DFT results

1. AlLiSe2 [I-42d]: HSE06 calculated bandgap energy 3.97 eV [measured: AlLiSe2 (Pna21): band gap = 3.6 eV (powder, optical band gap)]
2. orthorhombic MoRu$_{2}$W$_{3}$ [#65]: PBEsol mean atomic volume 15.0 Å³/atom